Calculated properties

According to r²SCAN, calcium cyanamide [#166] (remark: without LO-TO splitting) has an ω_max(Γ) of 2070 1/cm. Experimentally, it has a highest zone-centre phonon of 2031 cm⁻¹ (powder, IR absorption).

According to r²SCAN, InAlS3 [#161] (-4.5% [0001] uniaxial strain) has a lowest optical phonon frequency at Γ (imaginary shown as negative) of 90.32 1/cm, an average lattice thermal conductivity at room temperature of 4.101 W/mK, a lattice thermal conductivity κ⊥ (normal to c) at room temperature of 3.717 W/mK, a κL,c(300 K) of 4.869 W/mK and a direction-averaged lattice contribution to the thermal conductivity at room temperature with every element isotopically pure of 4.109 W/mK.

At the MACE-MPA-0 (machine-learned potential) level, Hf3PtS7Te [#160] shows a lowest optical phonon frequency at Γ (imaginary shown as negative) of 43.90 1/cm.

At the r²SCAN level, Ca2Au4ZnSi3 [P-4m2] shows a D(EF) with spin-orbit interaction of 0.37 per eV per atom.

At the r²SCAN level, ZnBeS2 [#122] (temperature: 300) shows a lattice thermal conductivity along [001] at room temperature obtained by solving the BTE with r2SCAN force constants of 21.04 W/mK.

According to r²SCAN, Th2Al7 [Pbam] has a calculated band-gap energy of 0.00 eV.

At the r²SCAN level, BaTb2ZnO5 [#62] shows a mean net atomic charge of Ba from Bader analysis of 1.55 e, a mean net atomic charge of Tb from Bader analysis of 2.14 e, a mean net atomic charge of Zn from Bader analysis of 1.23 e and a mean net atomic charge of O from Bader analysis of -1.41 e.

At the r²SCAN level, Pd8ZnAl2 [Immm] shows an electronic density of states at the Fermi level N(EF) of 0.38 per eV per atom.

At the r²SCAN level, Be on ZnSe(001) shows a specific interface energy γi of 1.63 J m-2.

At the optB86b-vdW level, TiIr [#65] (biaxially strained by +0.75% in the (001) plane) shows a V/N of 15.0 A^3/atom. Experiment gives unstrained TiIr (P4/mmm) a volume of 15.21 Å³/atom (diffraction).

According to r²SCAN, Gd3Si2S8Cl [#15] has a Gd 5d orbital occupancy per atom of 1.7, a Gd 4f orbital occupancy per atom of 7.1, a mean energy of the filled gadolinium 4f states measured from the valence band edge of -4.50 eV, a Si 3p orbital occupancy per atom of 2.2, a S 3p orbital occupancy per atom of 4.7 and a mean energy of the filled sulfur 3p states measured from the valence band edge of -2.17 eV.

According to r²SCAN, monoclinic Cr5Te8 has a rigidity modulus of 24 GPa and a Young's modulus (Y) of 61 GPa.

According to r²SCAN+rVV10, the hexagonal YSi2(10-11)/cubic GeTe(100) interface (remark: this method failed a lab check: work of separation) has a work of separation (WoS) of 0.76 J m-2.

At the HSE06 level, lithium holmium tetraphosphate [#15] (remark: 4f levels left out) shows a calculated min. direct gap of 8.12 eV.

According to r²SCAN + spin-orbit coupling, LaVNiP2 [I-4m2] has a spin magnetisation of 0.27 T.

According to r²SCAN, Sr2ZrPbO6 [#14] has a heat of formation of -2.81 eV/atom.

At the r²SCAN level, barium tungstate-II (temp. 600 K) shows a κL of 0.88 W/mK, a phonon thermal conductivity of the isotopically pure crystal of 0.88 W/mK, a κ_lat (grain size 100 nm) of 0.85 W/mK, a lattice component of thermal diffusivity of 0.34 mm²/s, a volumetric specific heat at constant volume of 2.57 MJ/(m³ K) and an anharmonic phonon linewidth as a percentage of phonon frequency (weighted by heat capacity) of 6.2.

According to r²SCAN, a (001)-oriented europium disilicide surface [#141] (terminated by half a plane of Si over half a plane of Si and Eu) has a work function φ of 4.73 eV.

At the r²SCAN level, V4NiB4 [#71] shows a heat of formation of -0.76 eV/atom.

According to r²SCAN shifted to the HSE06 gap, K2ThW3O12 [#166] has a direct absorption onset at α = 1 μm⁻¹ of 4.09 eV, a calculated absorption threshold measured from the band-gap energy of 0.40 eV, a direct absorption onset at α = 10 μm⁻¹ of 4.60 eV, an absorption coefficient at 589 nm from direct transitions of 0.00 per μm and a limiting efficiency of a 0.5-micrometre-thick solar cell based on the direct absorption spectrum of 0.0 %.

At the r²SCAN with HSE06 band edges level, a Si-on-N substitution in Sr5Mo2N7 [#2] (2i position, fractional coordinates 0.03, 0.55, 0.82) shows a 300 K emission peak width (FWHM) for capture of a CBM electron by the 0 charge state of 0.41 eV.

At the dielectric-dependent PBE0 level, amorphous Si0.9B0.1O1.19N0.51 on 4H-SiC (remark: a learned potential made the glass) shows a calculated insulator bandgap Eg of 7.217 eV.

According to r²SCAN+rVV10, Na3La2YSe6 [#12] has an electron effective mass m* of 0.59 m_e.

At the r²SCAN + spin-orbit coupling level, Fr4CdBi2 [#166] shows a spin splitting of the valence band of 0.00 meV, a valence-band spin-splitting coefficient α of 0.00 eV Å, a conduction-band spin splitting Δc of 0.00 meV and a spin-splitting parameter α of the conduction band of 0.00 eV Å.

According to r²SCAN, Sr3CaCu [#221] has an average QTAIM atomic volume of Sr of 31.2 Å³, an average QTAIM atomic volume of Ca of 76.8 Å³ and an average QTAIM atomic volume of Cu of 55.0 Å³.

At the r²SCAN shifted to the HSE06 gap level, YCuS2 [#156] shows a calculated absorption threshold measured from the band-gap energy of 0.69 eV, a direct absorption onset at α = 10 μm⁻¹ of 3.12 eV, an absorption coefficient at 589 nm from direct transitions of 0.00 per μm and a limiting efficiency of a 0.5-micrometre-thick solar cell based on the direct absorption spectrum of 3.0 %.

At the r²SCAN+D3(BJ) level, ZnBiI [Cmcm] shows a heat of formation of -0.37 eV/atom.

At the r²SCAN+U level, plutonium trifluoride [#194] shows a μ_0M_s of 1.11 T.

According to r²SCAN, NbFePt6 [P4/mmm] has a partial DOS of Nb 4d states at EF per eV and Nb atom of 0.43, a partial DOS of Fe 3d states at EF per eV and Fe atom of 1.19 and a partial DOS of Pt 5d states at EF per eV and Pt atom of 0.35.

At the r²SCAN+rVV10 level, SrCuScTe2Se [#63] shows a Cu 3d orbital occupancy per atom of 9.8, a mean energy of the filled copper 3d states measured from the valence band edge of -2.42 eV, a Sc 3d orbital occupancy per atom of 1.7, a mean energy of the filled scandium 3d states measured from the valence band edge of -2.79 eV, a Te 5s orbital occupancy per atom of 1.8 and a mean energy of the filled tellurium 5s states measured from the valence band edge of -11.24 eV.

According to r²SCAN+rVV10, La5Ga2Te2 [#64] has a bulk modulus B0 of 52 GPa.

According to r²SCAN, Sc3NiRu2 [#65] has a bulk modulus B0 of 140 GPa.